Ta9NbSeS3 (P4mm) by r2SCAN+rVV10 => volume 17 Å³ per atom
Al4N3As (Pmm2) by MS0 => density of states within about 0.2 eV of the Fermi level 0.098 states/eV per atom
Rb3PaPu2S6 (C2/m) by r2SCAN+rVV10 => mean Bader charge (Rb) 0.79 e, mean Bader charge (Pa) 2.18 e, mean Bader charge (Pu) 1.70 e, mean Bader charge (S) -1.33 e
NpIrSn (Amm2) by DFT (r2SCAN) => magnetic moment 0.0 μB per atom
MgPb2SnS4 (C2/m), at 3 GPa by DFT (r2SCAN) => lowest optical phonon at the zone centre (negative if imaginary) 53.80 cm⁻¹
TiVS4 (P2/m) by DFT (LDA) => density of states within about 0.2 eV of the Fermi level 0.687 states/eV per atom, spin polarisation near the Fermi level 22.02 %, largest spin moment on one atom 0.385 μB
amorphous (In2O3)0.5(ZnO)0.387(Al2O3)0.073(Ga2O3)0.04 by r2SCAN with HSE06's shift (remark: a learned potential made the glass) => refractive index at 633 nm 2.083
BaCrV2O8 (P-3m1), at the lattice parameters of BaMoV2O8 by DFT-PBEsol => reflectance at 589 nm 16.53 %, refractive index at 589 nm 2.344, extinction coefficient at 589 nm 0.225, refractive index at 193 nm 1.892, extinction coefficient at 193 nm 0.919
LaY5Se6 (C2/m) by DFT (r2SCAN) => resistivity times mean free path along worst axis 13.6 ×10⁻¹⁶ Ω m²
Cs2SeS2 (Cmc21) by r2SCAN+rVV10 shifted to the HSE06 gap => refractive index at 589 nm (along a) 2.44, refractive index at 589 nm (along b) 1.99, refractive index at 589 nm (along c) 2.27
ordered Mg0.125Zn0.875O (Cm) by DFT (r2SCAN) (remark: signs depend on the cell's orientation) => Pockels coefficient (r11) 3.61 pm/V, Pockels coefficient (r21) -1.81 pm/V, Pockels coefficient (r31) -1.78 pm/V, Pockels coefficient (r62) -1.49 pm/V, Pockels coefficient (r53) -1.48 pm/V, Pockels coefficient (r42) -0.11 pm/V
YAuSe2 (Ima2) by DFT (r2SCAN) => formation energy -1.3 eV per atom
Ba5Bi2OSe (P4/mmm), free carriers (electrons) by r2SCAN + SOC (remark: The undoped crystal's own electrons and holes change the coefficient by 10 μV/K or more up to 10¹⁸ per cm³ at 600 K and up to 10¹⁹ at 900 K, and the second set's often at heavier doping and lower temperature too. Those values, of which some even have their sign reversed, hang on the gap, and on giving electrons and holes the same relaxation time. r2SCAN usually makes a gap too narrow. HSE06 gives these bands a gap of 0.44 eV) => highest power factor over relaxation time (with a coefficient of at least 100 microvolt per K, 300 K) 2.3 ×10¹⁰ W/(m K² s), highest power factor over relaxation time (with a coefficient of at least 100 microvolt per K, 600 K) 20 ×10¹⁰ W/(m K² s)
Ti2Ir5Pt (Pbam) by DFT (r2SCAN) => absorption of a small sphere in water (400 to 700 nm) 5.5 μm²/μm³, absorption of a small sphere in water (700 to 1350 nm) 3.6 μm²/μm³
CsLiO (Cmce) by r2SCAN + SOC => valence spin splitting 0.00 meV, valence spin splitting coefficient α 0.00 eV Å, conduction spin splitting 0.00 meV, conduction spin splitting coefficient α 0.00 eV Å
Mg6Te5Se (C2/m) by DFT-PBEsol => theoretical band gap 0.5 eV
IrAsP (P21/c), free carriers (electrons) by r2SCAN + SOC (remark: The undoped crystal's own electrons and holes change the coefficient by 10 μV/K or more up to 10¹⁸ per cm³ at 900 K, and the second set's often at heavier doping and lower temperature too. Those values hang on the gap, and on giving electrons and holes the same relaxation time. r2SCAN usually makes a gap too narrow. HSE06 gives these bands a gap of 1.30 eV) => Seebeck coefficient at 300 K (doping 1e+18 per cm³) -504 μV/K, Seebeck coefficient at 300 K (doping 1e+19 per cm³) -308 μV/K, Seebeck coefficient at 300 K (doping 1e+20 per cm³) -133 μV/K, Seebeck coefficient at 300 K (doping 1e+21 per cm³) -50 μV/K
3R-CuInO2, indium vacancy by hybrid DFT (HSE06) => transition level above valence band (-2/-3) 1.10 eV, transition level below conduction band (-2/-3) 0.59 eV
NiGeO3 (0001) surface (R-3) by DFT (r2SCAN) => surface ionization energy 5.3 eV
Ag2SbS3 (Imm2) by r2SCAN+rVV10 => plasma frequency 2.45 eV, rms Fermi velocity 4.77 ×10⁵ m/s, resistivity times mean free path 48.4 ×10⁻¹⁶ Ω m², lowest plasma frequency 0.85 eV, highest plasma frequency 4.01 eV, resistivity times mean free path along best axis 20.5 ×10⁻¹⁶ Ω m²
Li5Cu6(P2O7)4 (P-1) by r2SCAN+U => density 3.66 g/cm³, energy above competing phases 17 meV/atom, states at Fermi level 0.18 per eV per atom
strontianite (SrCO3) (Pnma) by DFT (r2SCAN) => bulk over shear modulus 1.97, longitudinal sound speed 5.37 km/s, transverse sound speed 2.95 km/s, mean sound speed 3.29 km/s, Debye temperature 418 K, minimum lattice thermal conductivity 1.1 W/(m K); vs measured: longitudinal speed of sound 5.3 km/s (isotropic average from Brillouin elastic constants), transverse speed of sound 2.8 km/s (isotropic average from Brillouin elastic constants)
C3H5N3O5Sr (Ima2) by r2SCAN+rVV10 => hole mass (along a) 8.7 m_e, hole mass (along b) 14 m_e, hole mass (along c) 16 m_e
Sr3Ir2In2 (Pbcm) by DFT (r2SCAN) => theoretical band gap 0.0 eV
Pt12GaSn3 (P4/mmm) by DFT (r2SCAN) => states at the Fermi level 0.35 per eV per atom
Ag2In2Te3S (110) surface (C2), S termination above In, from the bulk band edges by r2SCAN+rVV10 => surface electron affinity 4.9 eV
Rb2NaInAs2 (Ibam) by hybrid DFT (HSE06) => theoretical band gap 1.4 eV
TiCo2Si, (110) slab, thickness ~8 Å, Rh replacing the outermost Co atoms by DFT-PBEsol => work function 4.4 eV
YAgSn3 (Pbcm) by DFT (r2SCAN) => states at Fermi level with spin-orbit coupling 0.43 per eV per atom
Sr3Pd2O6 (C2/c) by DFT (r2SCAN) => mean longitudinal polar phonon 46 meV
BaNiSi (P213) by DFT-PBEsol => volume 22 Å³ per atom
Ca2ZnSi (P21/m) by DFT (r2SCAN) => states at the Fermi level per eV per atom of its element (Ca 3d) 0.12, states at the Fermi level per eV per atom of its element (Zn 3d) 0.002, states at the Fermi level per eV per atom of its element (Si 3p) 0.11